DFT results

r²SCAN + SOC predicts that CB electrons in yttrium oxyfluoride (#70) has an absolute Seebeck coefficient S(T = 300 K) at doping level N = 1e+18 cm⁻³ of -421 μV/K, an absolute Seebeck coefficient S(T = 300 K) at doping level N = 1e+19 cm⁻³ of -229 μV/K and an absolute Seebeck coefficient S(T = 300 K) at doping level N = 1e+20 cm⁻³ of -78 μV/K. r²SCAN+rVV10 gives GaSbS3 (#14) a ΔE_hull of 79 meV per atom, an energy of cohesion of 3.50 eV per atom, a mass density of 3.94 g cm⁻³ and a ΔEf with SOC of -0.484 eV per atom. r2SCAN gives RbIn4As3Te2 (#115) a mass density of 5.27 g cm⁻³, an energy above the convex hull of competing phases of 20 meV per atom and an energy of cohesion of 2.92 eV per atom. r²SCAN+D3(BJ) gives fluorosulfuryl azide (#9) (under an applied pressure of 1 GPa) a lattice parameter b of 13.07 Å, a lattice parameter c of 4.846 Å, a mass density of 2.281 g cm⁻³, an avg. NN distance rNN of 1.326 Å, a shortest O nearest-neighbour distance of 1.414 Å and a longest O–X distance (X = first-shell neighbor) of 1.418 Å. As measured, N3SO2F (Cc) has a = 7.002, b = 13.512, c = 5.017 Å (150 K, X-ray diffraction, on the paper's own axes). HSE06 predicts that Mo substituting for Sc in delafossite ScCuO2 (R-3m) (1 in 7) (remark: doubtful: it includes the strain energy of another functional's geometry) has a substitutional energy of 5.30 eV. r2SCAN gives SrPdGa4 (Pmma) an imaginary part of the dielectric constant due to interband transitions at 0.5 eV of 37, an imaginary part of the dielectric constant due to interband transitions at 0.75 eV of 31, an imaginary part of the dielectric constant due to interband transitions at 1 eV of 34, an imaginary part of the dielectric constant due to interband transitions at 1.25 eV of 42, an imaginary part of the dielectric constant due to interband transitions at 1.5 eV of 37 and an imaginary part of the dielectric constant due to interband transitions at 2 eV of 27. MS-B86bl gives La3Ru2Pb3 (C2/m) a mean atomic volume of 26.8 A^3/atom. r²SCAN+rVV10 predicts that Cu(O2)F (#20) has a mean atoms-in-molecules (AIM) basin volume for Cu of 9.2 Å³, a mean atoms-in-molecules (AIM) basin volume for O of 10.1 Å³ and a mean atoms-in-molecules (AIM) basin volume for F of 11.5 Å³. r2SCAN predicts that HfO2 covered by Ta3V (remark: a learned potential made the glass) has an electrode work function (WF) after interface cleavage of 3.92 eV and an unrelaxed interfacial separation energy per unit area of 3.47 J m⁻². SevenNet-l3i5+D3(BJ) (machine-learned potential) gives C3F3BrN2S3 (P21/m) (remark: doubtful: it relaxed to a cell whose proportions differ from the given one's by over 8%) a formation enthalpy of -0.40 eV per atom. r²SCAN with HSE06 band edges gives the lead self-interstitial in lead tellurite (#76) (remark: further charges may be stable) a number of unpaired electrons in the +4 charge state of 0.00, a number of unpaired electrons in the +2 charge state of 0.00, a number of unpaired electrons in the 0 charge state of 0.00 and a number of unpaired electrons in the -1 charge state of 1. r2SCAN gives FeCu3Zn4 (#123) a K0 of 134 GPa. r2SCAN predicts that BaLaAuO3 (Cmcm) (remark: elastically unstable) has a mass density of 7.07 g cm⁻³. HSE06 predicts that RbCr2PaO8 (#12) has a magnitude of the largest Cr magnetic moment within atomic spheres of 0.74 μ_B. r2SCAN gives AcPt2Si2 (P4/nmm) a reflectance at 450 nm of 33 %, a reflectance at 550 nm of 46 %, a reflectance at 633 nm of 51 % and a reflectance at 650 nm of 52 %. r2SCAN gives Y2AlB2 (#65) a volume-normalised absorption cross-section of a small spherical particle in water over 400–700 nm of 12 μm²/μm³ and a volume-normalised absorption cross-section of a small spherical particle in water over 700–1350 nm of 7.3 μm²/μm³. r2SCAN predicts that Fe2AlSi (#123) has a 3d-projected local density of states at the Fermi level per eV per iron atom of 1.10, a 3p-projected local density of states at the Fermi level per eV per aluminum atom of 0.096 and a 3p-projected local density of states at the Fermi level per eV per silicon atom of 0.086. r²SCAN + SOC predicts that electrons in Nb2FePtSn2 (I-42d) (remark: The undoped crystal's own electrons and holes change the coefficient by 10 μV/K or more up to 10¹⁸ per cm³ at 600 K and up to 10¹⁹ at 900 K, and the second set's often at heavier doping and lower temperature too. Those values hang on the gap, and on giving electrons and holes the same relaxation time. HSE06 gives these bands a gap of 1.08 eV) has an absolute Seebeck coefficient S(T = 600 K) at doping level N = 1e+18 cm⁻³ of -531 μV/K, an absolute Seebeck coefficient S(T = 600 K) at doping level N = 1e+19 cm⁻³ of -356 μV/K, an absolute Seebeck coefficient S(T = 600 K) at doping level N = 1e+20 cm⁻³ of -172 μV/K and an absolute Seebeck coefficient S(T = 600 K) at doping level N = 1e+21 cm⁻³ of -53 μV/K. HSE06 + SOC predicts that Ru2HfSi (#225) has an intrinsic σ/τ at 600 K of 0.0073 ×10¹⁸ per Ω m s and an intrinsic σ/τ at 900 K of 0.17 ×10¹⁸ per Ω m s. r2SCAN predicts that Mo2Ga2C (P63/mmc) has a per-axis rms displacement of Mo atoms from equilibrium at 0 K of 0.031 Å, a per-axis rms displacement of Ga atoms from equilibrium at 0 K of 0.045 Å and a per-axis rms displacement of C atoms from equilibrium at 0 K of 0.051 Å. r2SCAN predicts that NaIr4S8 (#8) has an iridium 5d occupation number per atom of 7.5, a normalized first moment of the occupied Ir 5d projected density of states about EF of -3.05 eV, a sulfur 3p occupation number per atom of 4.4 and a normalized first moment of the occupied S 3p projected density of states about EF of -4.03 eV. PET-OMAD-S (machine-learned potential) predicts that AlAu3O6 (#12) (-1% [010] uniaxial strain) has a mean atomic volume of 12.1 A^3/atom. r²SCAN+rVV10 gives K7O2Br3 (I4/mmm) a conduction-band density-of-states effective mass of 0.41 mₑ, a Nc at room temperature of 6.7e+18 cm⁻³, a CB1–CB2 separation of 0.80 eV, a mh of 1.9 mₑ, a hole density-of-states effective mass of 5.3 mₑ and a valence band effective density of states Nv at room temperature of 3.1e+20 cm⁻³. r²SCAN+rVV10 gives amorphous antimony-tellurium-selenium (36 at.% Sb, 42 at.% Te and 22 at.% Se) (remark: a learned potential made the glass) a ρ of 5.61 g cm⁻³.